According to r2SCAN, TbCo2B2 (I4/mmm) has a √⟨u_c²⟩ of Tb at 298 K of 0.065 angstrom, an rms thermal displacement of Tb atoms normal to the c axis at 298 K of 0.067 angstrom, a √⟨u_c²⟩ of Co at 298 K of 0.064 angstrom, an rms thermal displacement of Co atoms normal to the c axis at 298 K of 0.050 angstrom, a √⟨u_c²⟩ of B at 298 K of 0.085 angstrom and an rms thermal displacement of B atoms normal to the c axis at 298 K of 0.065 angstrom. According to r2SCAN, Eu2SnO4 (Pbam) has a number of 5p electrons per tin atom in filled states of 0.9, a Sn 5p-band center vs. EF (occupied states) of -6.79 eV, a number of 2p electrons per oxygen atom in filled states of 4.9 and an O 2p-band center vs. EF (occupied states) of -5.28 eV. According to r2SCAN, the (131) surface of YNi4Pt (Cmmm) has a surface energy γ of 2.00 J/m2. According to r2SCANh, titanium tin carbide MAX phase has an orientation-averaged shear modulus G of 103 GPa, an E (polycrystalline average) of 251 GPa, a ν_iso of 0.217, an elastic tensor component C11 of 289 GPa, an elastic tensor component C12 of 91.2 GPa and an elastic tensor component C13 of 70.8 GPa. Measurements on Ti2SnC (P63/mmc) find a shear modulus of 83.9 GPa, a Young's modulus of 207.4 GPa and a Poisson's ratio of 0.24. At the r2SCAN+rVV10 level, Rb1 S4 Sr1 V1 (P2_1/m) shows a stiffness matrix element C11 of 35.7 GPa, a stiffness matrix element C12 of 10.8 GPa, a stiffness matrix element C13 of 16.2 GPa, a stiffness matrix element C22 of 46.1 GPa, a stiffness matrix element C23 of 11.1 GPa and a stiffness matrix element C33 of 39.7 GPa. According to r2SCAN, Ce1 Fe1 Ge2 (Cmcm) has a length of lattice vector a of 4.154 angstrom, a cell length b of 16.82 angstrom, a lattice parameter c of 4.159 angstrom, a crystal density of 7.798 g/cc and an average nearest-neighbor distance ⟨dNN⟩ of 2.512 angstrom. At the r2SCAN level, ScRh2Cu (P4/mmm) shows a μ0M of 0.12 T and an electron spin polarisation at εF of -45 %. According to r2SCANh, Mn2 P2 Sr1 (I4/mmm) has a highest magnetic moment on any atom of 3.94 μB and a μ0M of 0.00 T.